Simulation summary

[PBEsol+DMFT] anti-CdI2-type Ti2O, [11-20]–[1-100] shear strain: +4.5%: Sommerfeld coefficient = 3.165 mJ/(mol K²)
[PBEsol+DMFT] rhombohedral SrMg2Rh(11-20) surface (R3m), 4.6 Å thick: Sommerfeld coefficient = 5.700 mJ/(mol K²)
[r²SCAN] tetragonal Ta6CrRh (I4/mmm): convex hull distance ΔE_hull = 59 meV/atom, atomisation energy per atom = 7.21 eV atom⁻¹, total density of states (TDOS) at EF = 0.59 per eV per atom, γ_band = 11.12 mJ/(mol K²), theoretical density = 15.47 g/cm³, formation energy per atom including spin-orbit coupling = -0.135 eV atom⁻¹
[r²SCAN] tetragonal Mg4ZrRh5 (P4/mmm): convex hull distance ΔE_hull = 52 meV/atom, atomisation energy per atom = 4.59 eV atom⁻¹, total density of states (TDOS) at EF = 0.39 per eV per atom, γ_band = 9.1 mJ/(mol K²), theoretical density = 7.57 g/cm³
[r²SCAN] cubic BaSrMgWO6 (F-43m): heat capacity at 50 K and constant volume = 44 J/(mol K), heat capacity at 100 K and constant volume = 96 J/(mol K), heat capacity at 200 K and constant volume = 163 J/(mol K), heat capacity at 298 K and constant volume = 197 J/(mol K), heat capacity at 600 K and constant volume = 233 J/(mol K), heat capacity at 1000 K and constant volume = 243 J/(mol K)
[r²SCAN] tetragonal FeRh4CuAl2 (P4/mmm): convex hull distance ΔE_hull = 8 meV/atom, atomisation energy per atom = 5.36 eV atom⁻¹, total density of states (TDOS) at EF = 0.39 per eV per atom, γ_band = 7.28 mJ/(mol K²), theoretical density = 9.26 g/cm³
[r²SCAN] tetragonal CaSO4 (I41/amd): lowest ω_opt(Γ) (< 0 if imaginary) = 87.71 cm^-1, average linear thermal expansion coefficient at room temperature = 9.652 ppm/K, linear thermal expansion coefficient perpendicular to the c axis at room temperature = 9.792 ppm/K, c-axis coefficient of thermal expansion (CTE) at room temperature = 9.373 ppm/K, mode-averaged Grüneisen parameter at room temperature = 1.057, heat capacity at constant pressure (300 K) = 98.82 J/(mol K) [measured: CaSO4 (Cmcm): linear thermal expansion coefficient = 12.3 10⁻⁶/K (295 K, high-temperature X-ray powder diffraction), linear thermal expansion coefficient = 16 10⁻⁶/K (293 to 873 K), heat capacity = 100 J/(mol K) (298 K)]
[r2SCAN+rVV10] monoclinic Cs2Gd6N2Te7 (C2/m): heat capacity at 50 K and constant volume = 216 J/(mol K), heat capacity at 100 K and constant volume = 321 J/(mol K), heat capacity at 200 K and constant volume = 381 J/(mol K), heat capacity at 298 K and constant volume = 401 J/(mol K), heat capacity at 600 K and constant volume = 418 J/(mol K), heat capacity at 1000 K and constant volume = 422 J/(mol K)